- ZrRhZn4 (F-43m): r2SCAN g(EF) 1.00 per eV per atom
- TiCoRhSn (F-43m, No. 216): r2SCAN μ_0M_s 0.39 T, electron spin polarisation at εF 100 %
- AgRu(PO4)2 (C2/m): r2SCAN elastic stiffness constant C11 116 GPa, elastic stiffness constant C12 56.3 GPa, elastic stiffness constant C13 18.2 GPa, elastic stiffness constant C22 221 GPa, elastic stiffness constant C23 40.2 GPa, elastic stiffness constant C33 54.1 GPa
- Cd3Tl2Sb3 (C2/m, No. 12): r2SCAN+rVV10 1D u_rms(Cd) at 298 K 0.162 Å, 1D u_rms(Tl) at 298 K 0.191 Å, 1D u_rms(Sb) at 298 K 0.137 Å
- Y4Au3Zn (Pmm2, No. 25): r2SCAN DOS at the Fermi level (SOC included) 0.74 per eV per atom
- Cs3HgCl5 (Pnma, No. 62): r2SCAN+rVV10 conduction-band effective mass 0.83 mₑ
- SrAuAs2 (Cmcm): r2SCAN g(EF) 0.39 per eV per atom
- CdCl2-type NiCl2 (R-3m): r2SCAN+U+rVV10 mean atomic volume 19.9 Å³ per atom; vs experiment: volume 20.31 Å³/atom (diffraction)
- Fm-3m Cs2TeBr6(111) on I4/mmm Bi2O2Se(101): r2SCAN+rVV10 with HSE06 band edges valence band offset of Cs2TeBr6 with respect to Bi2O2Se -1.38 eV
- MgCuSi (C2/m): r2SCAN ρλ along the worst axis 18.0 ×10⁻¹⁶ Ω m²
- 33R-SiC (R3m), +1% biaxial strain in the (11-20) plane, other dimensions held: r2SCAN lowest zone-center optical phonon frequency (negative if imaginary) 85.00 cm^-1
- CsEuCr2O8 (P-3m1): r2SCAN shifted to the HSE06 gap n(0) 1.79, high-frequency dielectric constant ε∞ 3.21, real part of the complex refractive index at 589 nm 1.84, long-wavelength Δn 0.009, birefringence Δn at 589 nm 0.002, Abbe value 20
- HgBeTe2 (I-42d), (110) surface: r2SCAN+rVV10 surface energy 0.39 J m⁻²
- InGaP2 (Cmmm, No. 65), 1 + 1 superlattice: HSE06 (remark: doubtful) conduction-band effective mass 0.14 mₑ; vs experiment: InGaP2 (alloy, F-43m): electron mass 0.092 m_e (film, optically detected cyclotron resonance)
- zinc-blende HgSe (F-43m), Ni substituting for Hg, 1 in 16: PBEsol (remark: doubtful) substitution energy 0.69 eV
- Im-3m K(100) on P4/nmm LiOH(001): r2SCAN+rVV10 shortest film–substrate distance 2.63 Å, interfacial dipole energy 1.45 eV